Li2VF5 [C2/c]
functional: r²SCAN+U, at 300 K with vibrations
finite-temperature volume V at room temperature (r²SCAN+U, vibrations included): 10.76 Å^3/atom

KLiU2S5 [I4/mcm, No. 140]
functional: r2SCAN meta-GGA
V/N: 22.7 Å^3/atom

Sc2SiSe [Cmcm, No. 63]
functional: r2SCAN meta-GGA
resistivity–mean free path product along the worst axis: 45.0 ×10⁻¹⁶ Ω m²

NO2 [P-1], (001) surface
functional: r²SCAN+rVV10
surface energy per unit area: 0.10 J/m^2

Pm-3m YPd3(100) on P42/mnm MgF2(100)
functional: r²SCAN+rVV10
remark: this method failed a lab check: work of separation
work of separation W_sep: 0.66 J/m^2

C12H13ClN2O4 [P21, No. 4]
functional: r²SCAN+rVV10 shifted to the HSE06 gap
refractive index n (λ → ∞): 1.76
high-frequency relative permittivity: 3.11
refractive index n (λ = 589 nm): 1.82
birefringence in the long-wavelength limit: 0.370
double refraction for 589 nm light: 0.414
Abbe number (νd): 19

BaMgSn2O6 [P4/mmm]
functional: HSE06 hybrid DFT
calculated smallest valence-to-conduction band separation at the same k-point: 3.84 eV

Sr2BN2Cl [R-3m]
functional: r2SCAN meta-GGA
remark: without LO-TO splitting
ω_max(Γ): 1760 cm⁻¹

Sr3Rh2P [R-3c, No. 167]
functional: r2SCAN meta-GGA
electronic density of states at the Fermi level N(EF): 0.50 per eV per atom

RbAlSiO4 [Pna21], Mn on Al's site, in the growth that favours it most
functional: r²SCAN with HSE06 band edges
defect formation energy ΔHD,q (q = +2, EF = EV): -1.98 eV
defect formation energy ΔHD,q (q = -1, EF = EV): 4.38 eV

Hf2Zr4C3P3 [C2/c]
functional: r2SCAN meta-GGA
V/N: 15.6 Å^3/atom

Rb2AgAsF6 [Fm-3m, No. 225], fixed Rb2NaAsF6 cell
functional: G0W0+BSE
binding energy E_bind of the lowest momentum-direct exciton: 1.554 eV
lowest bright exciton energy: 4.330 eV
n at 589 nm including e–h interaction: 1.804

Mg6Bi2N [Fm-3m, No. 225]
functional: r2SCAN meta-GGA
V/N: 20.5 Å^3/atom

Li2AgF4 [C2/c, No. 15]
functional: r2SCAN meta-GGA
shortest Li–F distance: 1.97 Å
shortest Ag–F distance: 2.09 Å

InCuS2 [P3m1]
functional: DFT-LDA
V/N: 18.3 Å^3/atom
observed: InCuS2 (I-42d): volume = 21.20 Å³/atom (diffraction)

CrMnCo2 [P4/mmm, No. 123]
functional: r2SCAN meta-GGA
ε″ (interband, 0.5 eV): 33
ε″ (interband, 0.75 eV): 24
ε″ (interband, 1 eV): 20
ε″ (interband, 1.25 eV): 22
ε″ (interband, 1.5 eV): 31
ε″ (interband, 2 eV): 38